- LaYLu2O6 in R32, rhombohedral: DFT-PBE harmonic mean of the directional hole effective masses 0.845 m0
- Ta3VO10 in Pm, monoclinic, at 20 gigapascals: DFT-r2SCAN harmonic mean of the directional hole effective masses 2.060 m0
- ZB InP, -0.75% biaxial strain parallel to (001): DFT-PBEsol harmonic mean of the directional hole effective masses 0.114 m0, strain energy 0.820 meV per atom, half-trace of the in-plane stress tensor (compression negative) -0.680 GPa [measured: unstrained InP (F-43m): hole mass = 0.6 m_e (298 K, density-of-states)]
- ordered Ga0.5In0.5N in R-3m, rhombohedral, lattice parameters set to ScInN2 values: DFT-r2SCAN harmonic mean of the directional hole effective masses 0.645 m0
- KScHf2O6 in P4/mmm, tetragonal: DFT-PBE (remark: doubtful) harmonic mean of the directional hole effective masses 1.251 m0
- rock-salt LiF, at 12 gigapascals: GLLB-SC (remark: doubtful: the pseudopotential, basis or grid may have caused an error) harmonic mean of the directional hole effective masses 0.033 m0
- NaCl-type KH: r2SCAN+rVV10 harmonic mean of the directional hole effective masses 1.240 m0
- zinc-blende CdSe in F-43m, cubic, -0.5% biaxial strain parallel to (001): DFT-PBE harmonic mean of the directional hole effective masses 0.160 m0, strain energy 0.152 meV per atom, half-trace of the in-plane stress tensor (compression negative) -0.172 GPa [measured: unstrained CdSe (P63mc): hole mass = 0.6 m_e (density-of-states)]
- Mg2PI in R-3m, rhombohedral: DFT-PBEsol harmonic mean of the directional hole effective masses 0.364 m0, GH 26.60 GPa, Young's modulus E in the Hill approximation 67.36 GPa, C11 108.6 GPa, C12 28.55 GPa
- antifluorite Rb2Se, ε_biax = -2.25% in the (001) plane, all other strains zero: DFT-r2SCAN (remark: doubtful) harmonic mean of the directional hole effective masses 2.452 m0
- Sb2SeTe2 in R3m, rhombohedral: DFT (LDA) harmonic mean of the directional hole effective masses 0.418 m0
- InGaAlP3 in P3m1, trigonal, +2.4% strain along the [0001] axis, no transverse cell relaxation: DFT (LDA) harmonic mean of the directional hole effective masses 0.223 m0, strain energy 6.096 meV per atom, applied uniaxial stress (σ > 0 for tension) 3.774 GPa
- Na3Y2LuS6 in C2/m, monoclinic: DFT-PBEsol harmonic mean of the directional hole effective masses 0.521 m0, GH 32.71 GPa, Young's modulus E in the Hill approximation 80.47 GPa, ω_max(Γ) of the simulation cell 276.6 cm^-1, energy relative to the composition-weighted average of NaYS2 and NaLuS2 in their R-3m forms 0.805 meV per atom, Hill-averaged Poisson ratio 0.230
- ordered InTe0.25Se0.25S0.5 in Pm, monoclinic: r2SCAN+D4 harmonic mean of the directional hole effective masses 0.279 m0
- AuI in P42/ncm, sheet, 3 layers: r2SCAN+rVV10 harmonic mean of the directional hole effective masses 0.392 m0
- Be3HgS2Te2 in R3m, rhombohedral: PBEsol+D3(BJ) harmonic mean of the directional hole effective masses 0.318 m0
- tetragonal rutile SnO2, +0.75% biaxial strain parallel to (001): DFT (LDA) harmonic mean of the directional hole effective masses 1.462 m0, strain energy 1.278 meV per atom, half-trace of the in-plane stress tensor (compression negative) 2.303 GPa
- zinc-blende SiGe in F-43m: GLLB-SC harmonic mean of the directional hole effective masses 0.167 m0
- B2AlN3 in I-4m2, tetragonal: DFT-r2SCAN (remark: doubtful) harmonic mean of the directional hole effective masses 0.775 m0
- zinc-blende GaN in F-43m: r2SCAN+D3(BJ) harmonic mean of the directional hole effective masses 0.369 m0 [measured: GaN (hexagonal, P63mc): hole mass = 0.8 m_e (300 K)]
- SnWS4 in P-6m2, hexagonal: LAK (remark: doubtful: the gap is so narrow that the bands may be inverted) harmonic mean of the directional hole effective masses 0.757 m0
- antifluorite Li2Se in Fm-3m: PBE+SOC harmonic mean of the directional hole effective masses 0.562 m0
- ordered Ga0.75Al0.25P0.25As0.75 in Amm2, orthorhombic, uniaxial [010] strain of -1.6%: DFT-PBE harmonic mean of the directional hole effective masses 0.127 m0, strain energy 2.164 meV per atom, applied uniaxial stress (σ > 0 for tension) -1.831 GPa
- delafossite CuAlO2 in R-3m, rhombohedral: DFT-r2SCAN (remark: doubtful) harmonic mean of the directional hole effective masses 1.935 m0 [measured: hole mass = 0.6 m_e (delafossite 3R, single crystal, in the basal plane, 300 K, ARPES)]